Simulation summary

wurtzite CdS (P63mc), +0.5% biaxial strain in the (0001) plane / Stillinger-Weber (force field) / mean atomic volume: 25.0 Å³/atom; vs experiment: unstrained CdS (P63mc): volume 25.12 Å³/atom (diffraction)
RbN3 (P4/mmm), -1.5% isotropic strain within the (100) plane / r²SCAN / mean atomic volume: 19.1 Å³/atom
Pb2VCl6 (Fm-3m) / PBE / mean atomic volume: 24.3 Å³/atom
Ni2GaAs (Pmn21), nonmagnetic calculation / r²SCAN / mean atomic volume: 13.4 Å³/atom
Ca2PN3 (Cmc21) / r²SCAN / mean atomic volume: 13.8 Å³/atom
Y2BiAs (Fd-3m) / r²SCAN / mean atomic volume: 27.9 Å³/atom
PaCoRuSi2 (I-4m2) / r²SCAN / mean atomic volume: 15.5 Å³/atom
B2 CsCl / PET-OMAD-S (machine-learned potential) / mean atomic volume: 33.5 Å³/atom; vs experiment: volume 34.84 Å³/atom (diffraction)